Measured properties

[lab-measured] CuH2C3SN (Ama2, Z = 8, 293 K, diffraction): unit cell volume = 813.2 Å³
[lab-measured] CaAl12O19 (magnetoplumbite, P63/mmc, 64 atoms per cell): unit cell volume = 582.8 Å³
[lab-measured] BaLi2Mg2Si2 (R-3m, hexagonal axes, Z = 3, 293 K, diffraction): unit cell volume = 472.8 Å³
[lab-measured] AlH3 (Pnnm, Z = 6, synchrotron X-ray powder diffraction): unit cell volume = 228.6 Å³
[lab-measured] Pr2TeO2 (I4/mmm, 10 atoms per cell, powder X-ray diffraction): unit cell volume = 210.8 Å³
[lab-measured] BaTe2H2O8 (P21/c, Z = 4, 295 K, diffraction): unit cell volume = 669.1 Å³
[lab-measured] PbBi2Te4 (R-3m, hexagonal axes, Z = 3, X-ray diffraction): unit cell volume = 709.5 Å³
[lab-measured] C6H9CdCl2N3S (P-1, 44 atoms per cell, 150 K, diffraction): unit cell volume = 535.5 Å³
[lab-measured] SrLiH3 (Pm-3m, 5 atoms per cell): unit cell volume = 56.31 Å³
[lab-measured] V3Co (A15, Pm-3n, Z = 2): unit cell volume = 102.5 Å³
[lab-measured] NdBPt2 (P6222, Z = 3, diffraction): unit cell volume = 200.8 Å³
[lab-measured] LaBiSSeO (P4/nmm, 10 atoms per cell, 293 K, synchrotron powder XRD): unit cell volume = 238.4 Å³
[lab-measured] RbNa3Mo2H18O17 (P63/m, 82 atoms per cell, diffraction): unit cell volume = 980 Å³
[lab-measured] LaFeO3 (Pnma, 20 atoms per cell, 275 K, diffraction): unit cell volume = 242.7 Å³
[lab-measured] ThMn2Ge2 (ThCu2Si2 type, I4/mmm, 10 atoms per cell, 600 K): unit cell volume = 183.7 Å³
[lab-measured] CsCl (CsCl type, Pm-3m, Z = 1, form stable below 445 C): unit cell volume = 69.43 Å³
[lab-measured] C5H2Br2N (Cc, 80 atoms per cell, 110 K, diffraction): unit cell volume = 1217 Å³
[lab-measured] Cr (Im-3m, 2 atoms per cell, 293 K): unit cell volume = 23.99 Å³
[lab-measured] La5V3Se6O7 (Pmmn, Z = 2, single crystal, single-crystal X-ray diffraction): unit cell volume = 744 Å³
[lab-measured] ScPt (Pm-3m, 2 atoms per cell, diffraction): unit cell volume = 34.97 Å³
[lab-measured] MnH2C2O4 (Pna21, Z = 12, 223 K, diffraction): unit cell volume = 1260 Å³
[lab-measured] BaZn2As2O8 (P21/c, Z = 4, diffraction): unit cell volume = 827 Å³
[lab-measured] NaC (I41/acd, 32 atoms per cell, diffraction): unit cell volume = 585.3 Å³
[lab-measured] Si (Si-III (BC8), Ia-3, 16 atoms per cell, metastable, recovered to ambient pressure): unit cell volume = 292.2 Å³